Simulation summary

1. YTiO3F (C2/m): r²SCAN density 4.16 g/cc, decomposition energy ΔE_d (compound minus competing phases) 38 meV/atom, atomization energy per atom 6.78 eV per atom
2. LiMn2O2(PO4) (P-1): r2SCAN+U density 3.96 g/cc
3. lanthanum scandium selenide (LaScSe3) (Cmcm): r²SCAN mean atomic volume 25.3 Å³/atom
4. ordered AlP0.5As0.5 (R3m), In-on-Al substitution (InAl) (next to 1 As and 3 P), 1 in 14: HSE06@PBE calculated maximum gap around the Fermi energy 2.120 eV, calculated ε(lowest unoccupied) − ε(highest occupied) 2.120 eV
5. fluorite CdF2 (Fm-3m), +2.4% biaxial strain in the (001) plane: DFT-LDA calculated energy gap 2.60 eV [observed: unstrained CdF2 (Fm-3m): band gap 8.0 eV (approximate)]
6. nickel oxide (NiO) (P63/mmc), double counting: following, kelvin: 600: PBEsol+DMFT at 600 K relative DMFT spectral weight of the magnetic ions at the poorer gap edge (taken as 0 for no gap or a gap set by a wide band) 0.0 %
7. Zn4GeSiO8 (P3m1): AM05 hole eff. mass (directional harmonic avg.) 1.345 m_e
8. Ni3TeO6 (R3): r²SCAN calculated E_g^dir 1.77 eV [observed: band gap 2.6 eV (single crystal, optical transmittance)]
9. K2TeS2 (Cmc21): r2SCAN+rVV10 density 3.13 g/cc, decomposition energy ΔE_d (compound minus competing phases) -27 meV/atom, atomization energy per atom 3.08 eV per atom
10. NaFeP (P4/nmm), no spin: r²SCAN heat of formation -0.39 eV per atom
11. Mn2CrO6 (P-1), element: Li: the filling of voids (a learned potential's choice of filling) lithium uptake in atoms per formula unit 1
12. Li2SiCl6 (Fm-3m): r²SCAN mean atomic volume 22.5 Å³/atom
13. titanium lead carbide (TiPb2C3) (P3m1): TPSS calculated energy gap 0.00 eV
14. HBO2 (Cmc21): r2SCAN+D4 mean atomic volume 6.3 Å³/atom [observed: HBO2 (P21/c): volume 8.87 Å³/atom (diffraction)]
15. B1 CdS: HSE calculated minimum direct energy gap 2.724 eV [observed: CdS (P63mc): band gap 2.42 eV (bulk)]
16. β-MoSi2 (P6222), (0001) surface, 10.9 Å film: r²SCAN (remark: doubtful: it includes the strain energy of another functional's geometry) surface energy σ 2.13 J/m²